Simulation summary

Calculations on Rb₂La₆SnGeTe₆ [Fm3̄m] with r2SCAN+rVV10 yield a formation energy of -1.5 eV/atom.
With BEEF-vdW, we obtain for HfSiO₄ (hafnium orthosilicate) [I4₁/amd] a formation energy of -3.2 eV/atom. In the lab, it shows a formation enthalpy of -2050 kJ/mol (powder, 298 K, drop solution calorimetry).